Computed values

Task: estimate the r²SCAN result for InZr4S8 (R-3m).
Answer: formation energy per atom -1.65 eV atom⁻¹

Task: estimate the r²SCAN result for RuPdP (F-43m).
Answer: formation energy per atom -0.52 eV atom⁻¹

Q: What does r²SCAN give for Y2Mg3Ag9 (C222)?
A: The imaginary part of the interband dielectric function at 3 eV is 6.6 and the imaginary part of the interband dielectric function at 5 eV is 4.9.

Q: What does r2SCAN+rVV10 give for CsYAs2S7 (C2)?
A: The energy spacing of the two uppermost valence bands is 0.08 eV.

Task: estimate the r2SCAN+rVV10 result for Pu2Br3F (C2/m).
Answer: formation energy per atom -2.24 eV atom⁻¹

Q: What does r²SCAN give for CaNiPd (Imma)?
A: The volume per atom is 16.9 Å³ per atom.

Q: What does DD-r2SCANH give for MgZn5S4Se2 (P3m1) (at a pressure of 1 GPa)?
A: The theoretical direct gap E_g,dir is 3.232 eV.

Task: estimate the Boltzmann equation in r2SCAN+rVV10 result for chalcopyrite ZnGeSb2.
Answer: coherence fraction κ_C/(κ_P + κ_C) at room temperature from r2SCAN BTE calculations 0.85 %, max-to-min anisotropy ratio of the phonon thermal conductivity at room temperature from r²SCAN BTE calculations 1.04, lowest principal lattice thermal conductivity at room temperature from the phonon Boltzmann equation with r2SCAN force constants 16.27 W/m-K, average phonon linewidth-to-frequency ratio at room temperature from the Boltzmann transport equation with r2SCAN 0.63 % and r²SCAN+rVV10 κ_l,avg at room temperature 16.7 W/m-K

Q: What does r²SCAN give for YTiMnGe2 (I-4m2)?
A: The orbital-resolved DOS at E_F for Y 4d (eV⁻¹ per Y atom) is 0.26, the orbital-resolved DOS at E_F for Ti 3d (eV⁻¹ per Ti atom) is 0.70, the orbital-resolved DOS at E_F for Mn 3d (eV⁻¹ per Mn atom) is 0.69, the orbital-resolved DOS at E_F for Ge 4s (eV⁻¹ per Ge atom) is 0.006 and the orbital-resolved DOS at E_F for Ge 4p (eV⁻¹ per Ge atom) is 0.21.

Task: estimate the a dielectric-dependent hybrid + spin-orbit coupling result for PbSn0.5Ti0.5O3/KTaO3 on SrTiO3(001) (remark: this method failed a lab check: barrier for electrons).
Answer: barrier height for electrons going from PbSn0.5Ti0.5O3 to KTaO3 -0.247 eV

Q: What does r2SCAN and r2SCAN+rVV10 give for lithium tartrate (C4H4Li2O6) (C2221)?
A: The highest infrared-active longitudinal optical mode frequency is 3262 cm^-1.

Q: What does r2SCAN+U give for Sr3Mo2O7 (Immm)?
A: The magnetization M is 0.00 μB/atom.

Task: estimate the r2SCAN+rVV10 result for La3SnTe2 (C2/c).
Answer: bulk modulus B 56 GPa

Task: estimate the DSH result for PbCu2SiSe2Te2 (C2).
Answer: theoretical E_gap 1.73 eV

Q: What does r2SCAN, against HSE06's band edges give for Pd(i) in beta-cadmium diphosphide (P43212)?
A: The donor energy level below the bottom of the conduction band is 1.58 eV and the energy separation between the deepest defect level and the nearest band edge is 0.56 eV.

Q: What does HSE06 give for Ag3Te2 (P-3m1) (remark: without LO-TO splitting)?
A: The highest-frequency Γ mode without LO–TO splitting is 122 cm^-1.

Q: What does HSE06 give for the Cu2InAlTe4(0 0 1) surface (I-4) (terminated by a half-occupied layer of CuIn, with 2 Te beneath, from the bulk band edges)?
A: The CBM depth below vacuum is 3.35 eV.

Q: What does r²SCAN give for a neutral Al vacancy in Mn2Co3Al (Cmmm) (Al-rich) (remark: ends as Co on Al's site beside a vacancy of Co)?
A: The defect formation energy is 2.77 eV.

Q: What does r2SCAN+rVV10 give for RbCeBeSe4 (P21/m)?
A: The saturation magnetization is 0.018 T and the spin polarization at the Fermi level is 79 %.

Task: estimate the r²SCAN result for fluorite-type scandium dihydride (Fm-3m).
Answer: maximum phonon energy 160 meV

Task: estimate the vdW-DF-cx result for palladium hydride (PdH) (Fm-3m).
Answer: lattice parameter a 4.084 Å
In the lab, it shows a = 4.095 Å (powder, 100 K, X-ray diffraction).

Q: What does r2SCAN+rVV10 give for N substituting for O (site 1 of 2) in Na3Ca2TaO6 (Fddd) (1 in 12)?
A: The substitutional energy is 5.54 eV.

Q: What does HSE06+D3(BJ) give for HfSSe (P3m1) (at a pressure of 6 GPa)?
A: The theoretical E_gap is 0.48 eV.

Q: What does r2SCAN+rVV10 give for Ba2CoIr (R3m)?
A: The Co-site V_zz is 6.87 ×10²¹ V/m², the cobalt electric field gradient (EFG) asymmetry parameter is 0.00, the Co NQCC (absolute value) is 69.8 MHz and the highest NQR transition frequency for Co is 14.9 MHz.

Q: What does r2SCAN with HSE06 band edges give for Nb3Sb on 4H-SiC(0001) (remark: this method failed its lab check)?
A: The n-SBH is 0.92 eV and the p-SBH is 2.21 eV.

Q: What does r2SCAN+rVV10 with HSE06 band edges give for Pnma BaCu2S2(001) on Pnma BaCu2Se2(001)?
A: The barrier height for holes going from BaCu2S2 to BaCu2Se2 is -0.173 eV and the barrier height for electrons going from BaCu2Se2 to BaCu2S2 is 0.169 eV.

Task: estimate the TASK result for Cd3ZnSe3Te (Cm).
Answer: theoretical direct gap E_g,dir 1.780 eV

Task: estimate the r2SCAN+rVV10 shifted to the HSE06 gap result for C19H15N3 (P-1).
Answer: index of refraction at 589 nm for light polarized almost perpendicular to the ac-plane 1.71, RI at 589 nm (vibration direction 39° from a) 1.88 and 589 nm refractive index for polarization 31° off the c-axis 2.11

Q: What does SevenNet-l3i5 (machine-learned potential) give for U2NiZnSn2 (P-6m2) (+3% biaxial strain in the (0001) plane, other dimensions held)?
A: The total energy per atom referenced to zero strain is 25.70 meV atom⁻¹ and the mean in-plane stress (negative in compression) is 6.422 GPa.

Q: What does r2SCAN with HSE06's shift give for Ge34Te39Se27 glass (at.%) (remark: a learned potential made the glass)?
A: The real part of the refractive index at 1550 nm is 3.662.

Task: estimate the r²SCAN result for La2ZnO4 (I4/mmm).
Answer: theoretical E_gap 1.05 eV

Q: What does r2SCAN + spin-orbit coupling give for p-type transport in C4H8Li2O8 (P-1)?
A: The Seebeck coefficient at room temperature and a carrier concentration of 1e+18 cm⁻³ is 749 μV/K, the Seebeck coefficient at room temperature and a carrier concentration of 1e+19 cm⁻³ is 551 μV/K, the Seebeck coefficient at room temperature and a carrier concentration of 1e+20 cm⁻³ is 352 μV/K and the Seebeck coefficient at room temperature and a carrier concentration of 1e+21 cm⁻³ is 146 μV/K.